Simulation summary

Q: What does DFT-HSE06 give for NaIrTe2 in R-3m?
A: The calculated least direct gap is 1.61 eV.

Task: estimate the DFT-r2SCAN result for Li2CrN2 in P-3m1.
Answer: density 3.74 g/cm³, energy above competing phases 174 meV/atom, cohesive energy 3.88 eV/atom and states at Fermi level 0.51 per eV per atom

Q: What does revTPSS give for ordered Mg0.5Zn0.5O in R3m (remark: doubtful: it includes the strain energy of another functional's geometry)?
A: The energy of formation is -2.0 eV/atom.

Task: estimate the DFT-r2SCAN result for K2AgAs in Cmcm.
Answer: density 3.65 g/cm³, energy above competing phases -38 meV/atom and cohesive energy 2.36 eV/atom

Q: What does DFT-r2SCAN give for Th2Co9Ni8 in C2/m?
A: The energy of formation is -0.2 eV/atom.

Q: What does TPSS give for AgMo3 in Pm-3m?
A: The lowest optical phonon at the zone centre (negative if imaginary) is 165.4 cm⁻¹.

Q: What does phonons alone in r2SCAN, at 300 K give for Li5MgSi2 in P-4m2?
A: The mean free path of electrons at 300 K in r2SCAN is 12.2 nm.

Q: What does PBEsol+DMFT at 600 K with a fixed double counting, paramagnetic give for NiPtO2 in R-3m (double counting: fixed, kelvin: 600)?
A: The paramagnet's gap by DMFT is 0.0 eV, the paramagnet's largest lasting local moment along one axis by DMFT is 1.4 μB and the largest instantaneous local moment along one axis by DMFT is 1.68 μB.

Task: estimate the PW91 result for α-Ca.
Answer: volume 42 Å³/atom
In experiments on it, the volume is 43.93 Å³/atom (298 K, diffraction).

Task: estimate the DFT-r2SCAN result for UON in P4_2/mmc.
Answer: net moment 0.3 μB/atom

Task: estimate the Boltzmann equation in PET-MAD, on a structure that the potential relaxed and DFT didn't result for CaPdPt2O6 in Cmmm (temperature: 300).
Answer: mean lattice thermal conductivity at 300 K by the Boltzmann equation in a learned potential 43.53 W/(m K), lattice thermal conductivity in its best direction at 300 K by the Boltzmann equation in a learned potential 59.89 W/(m K), lattice thermal conductivity in its worst direction at 300 K by the Boltzmann equation in a learned potential 30.22 W/(m K), ratio of the best direction's lattice thermal conductivity to the worst's at 300 K by the Boltzmann equation in a learned potential 1.98, mean lattice thermal conductivity with one isotope of each element at 300 K by the Boltzmann equation in a learned potential 44.58 W/(m K) and mean width of the phonons, as a share of their frequency, at 300 K by the Boltzmann equation in a learned potential 0.6 %

Q: What does DFT-r2SCAN give for Ca3SnH in Pm-3m?
A: The energy of formation is -0.6 eV/atom.

Q: What does PET-OMat-S (machine-learned potential) give for Ba2FeTaO6 in P4/mmm (+3% biaxial strain in the (001) plane) (remark: not the ground state)?
A: The energy relative to the unstrained cell is 21.53 meV/atom and the mean in-plane stress, positive in tension is 7.915 GPa.

Q: What does DFT-r2SCAN give for AgWO3 in Pm-3m?
A: The energy of formation is -1.6 eV/atom.

Q: What does DFT-HSE06 give for Li2MgPt3O8 in R-3m?
A: The calculated band gap is 3.2 eV.

Task: estimate the r2SCAN+rVV10 result for Li2HfPtSb2 in P-4m2.
Answer: density 8.44 g/cm³, cohesive energy 4.28 eV/atom and states at Fermi level 0.06 per eV per atom

Q: What does DFT-r2SCAN give for AgCu2Al in P-6m2?
A: The volume is 16 Å³/atom.

Q: What does DFT-r2SCAN give for rock-salt TaC ((001) in-plane biaxial strain of -0.5%)?
A: The lowest optical phonon at the zone centre (negative if imaginary) is 537.6 cm⁻¹, the resistivity from phonons at 300 K (in the basal plane) is 17.98 μΩ cm, the resistivity from phonons at 300 K (along c) is 20.14 μΩ cm, the electron-phonon coupling constant λ is 0.942 and the electrons' mean free path at 300 K is 3.842 nm.
In experiments on unstrained TaC (Fm-3m), the electron–phonon coupling constant is 0.62. In experiments on unstrained TaC (fcc, Fm-3m), the resistivity is 30 μΩ cm (293 K) and the resistivity is 30 μΩ cm (pyrolytic deposit).

Task: estimate the PET-OMat-S (machine-learned potential) result for PtCuAl in P3m1 (remark: without LO-TO splitting).
Answer: top optical phonon 333 cm-1

Q: What does time-dependent LDA give for bcc Al?
A: The main peak of electron energy loss by TDDFT is 15.4 eV.

Q: What does DFT-r2SCAN give for Y2Au2Pb in P4_2/mnm?
A: The energy of formation is -0.9 eV/atom.

Q: What does DFT-PBEsol give for MgGeN2 in R3m (+1.2% biaxial strain in the (0001) plane)?
A: The lattice constant a is 3.238 Å, the lattice constant c is 16.12 Å, the density is 4.252 g/cm³, the mean distance to the nearest neighbour is 1.885 Å, the shortest distance from Ge to its first shell of neighbours is 1.763 Å and the longest distance from Ge to its first shell of neighbours is 2.011 Å.
Experiment gives unstrained MgGeN2 (Pna21) a density of 4.41 g/cm³ (X-ray density, X-ray powder diffraction).

Task: estimate the DFT-r2SCAN result for LaNi2In in Pmma.
Answer: shear modulus 28 GPa and Young's modulus 76 GPa

Task: estimate the PBEsol+DMFT at 600 K with U = 7.3 eV result for VOCl2 in Imm2 (u: 7.3, double counting: following, kelvin: 600).
Answer: magnetic ions' share of the states at the poorer edge of the gap by DMFT, taken as 0 if there is no gap or a wide band sets it 79 %